{"compound": "TiSe (titanium monoselenide)", "space_group": "Pnma", "system": "(001) plane strained biaxially by -3.6%", "method": "PBEsol+DMFT", "electronic heat capacity coefficient γ [mJ/(mol K²)]": 3.210}
{"compound": "half-Heusler BiNiZr", "system": "(110) slab, 4.4 Å thick", "method": "PBEsol+DMFT", "electronic heat capacity coefficient γ [mJ/(mol K²)]": 23.109}
{"compound": "Cu3Co4", "space_group": "I4/mmm", "system": "uniaxially strained by -2% along [100]", "method": "PBEsol+DMFT", "electronic heat capacity coefficient γ [mJ/(mol K²)]": 88.97}
{"compound": "Ga3NiMg2", "space_group": "R-3m", "method": "PBEsol+DMFT", "electronic heat capacity coefficient γ [mJ/(mol K²)]": 5.196}
{"compound": "MoP (molybdenum phosphide)", "space_group": "Cmcm", "method": "PBEsol+DMFT", "electronic heat capacity coefficient γ [mJ/(mol K²)]": 3.116, "measured": "MoP (P-6m2): Sommerfeld coefficient 2.38 mJ/(mol K²) (from the heat capacity, on a single crystal)"}
{"compound": "VSe2 (vanadium diselenide)", "space_group": "R-3m", "method": "PBEsol+DMFT", "electronic heat capacity coefficient γ [mJ/(mol K²)]": 13.119}
{"compound": "μ-phase Fe6Ta7", "system": "(10-11) slab, 4.2 Å thick", "method": "PBEsol+DMFT", "electronic heat capacity coefficient γ [mJ/(mol K²)]": 107.82}
{"compound": "Al2CoHf", "space_group": "Cmcm", "method": "PBEsol+DMFT", "electronic heat capacity coefficient γ [mJ/(mol K²)]": 5.388}
{"compound": "FeAl", "space_group": "Pm-3m", "method": "PBEsol+DMFT", "electronic heat capacity coefficient γ [mJ/(mol K²)]": 11.022}
{"compound": "PdO2F5", "space_group": "P1", "system": "uniaxial [001] strain of +2.4%, laterally clamped", "method": "PBEsol+DMFT", "electronic heat capacity coefficient γ [mJ/(mol K²)]": 37.304}
{"compound": "CuSnS3", "space_group": "P21/m", "method": "PBEsol+DMFT", "electronic heat capacity coefficient γ [mJ/(mol K²)]": 3.955}
{"compound": "AgCo2Ta2", "space_group": "P4/mbm", "method": "PBEsol+DMFT", "electronic heat capacity coefficient γ [mJ/(mol K²)]": 10.715}
{"compound": "ScCo2In", "space_group": "Fm-3m", "method": "PBEsol+DMFT", "electronic heat capacity coefficient γ [mJ/(mol K²)]": 2.992}
{"compound": "MgRh", "space_group": "R-3m", "method": "PBEsol+DMFT", "electronic heat capacity coefficient γ [mJ/(mol K²)]": 2.434}
{"compound": "VHf2CN2", "space_group": "Imm2", "method": "PBEsol+DMFT", "remark": "not the ground state", "electronic heat capacity coefficient γ [mJ/(mol K²)]": 13.872}
{"compound": "Fe3GaN", "space_group": "Cmcm", "method": "PBEsol+DMFT", "electronic heat capacity coefficient γ [mJ/(mol K²)]": 73.50}
{"compound": "BaSrRu2O6", "space_group": "P63/mmc", "system": "at 4 GPa", "method": "PBEsol+DMFT", "electronic heat capacity coefficient γ [mJ/(mol K²)]": 36.47}
{"compound": "Al7Ni2Co3Pt2", "space_group": "P2/m", "method": "PBEsol+DMFT", "electronic heat capacity coefficient γ [mJ/(mol K²)]": 31.26}
{"compound": "Al4Pt2W2Nb", "space_group": "C222", "system": "P = 4 GPa", "method": "PBEsol+DMFT", "electronic heat capacity coefficient γ [mJ/(mol K²)]": 13.527}
{"compound": "Ti2Zn3Al3", "space_group": "Pmmm", "method": "PBEsol+DMFT", "electronic heat capacity coefficient γ [mJ/(mol K²)]": 8.064}
{"compound": "RuCoCuAl", "space_group": "P4mm", "system": "+1.5% shear strain between [001] and [110]", "method": "PBEsol+DMFT", "electronic heat capacity coefficient γ [mJ/(mol K²)]": 19.096}
{"compound": "hcp Rh", "space_group": "P63/mmc", "method": "PBEsol+DMFT", "electronic heat capacity coefficient γ [mJ/(mol K²)]": 4.756, "measured": "Rh (Fm-3m): Sommerfeld coefficient 4.9 mJ/(mol K²) (from 1.2 to 2.0 K data)"}
{"compound": "CoO2 (cobalt dioxide)", "space_group": "R-3m", "method": "PBEsol+DMFT", "electronic heat capacity coefficient γ [mJ/(mol K²)]": 20.880}
{"compound": "SnCoIrSc", "space_group": "F-43m", "method": "PBEsol+DMFT", "electronic heat capacity coefficient γ [mJ/(mol K²)]": 33.668}